Tables give the ionization energy of helium (He) as 24.59 eV.

Es's ionization energy is 6.37 eV.

The measured ionization energy of selenium (Se) is 9.75 eV.

What is the ionization energy of radium (Ra)? It is 5.28 eV.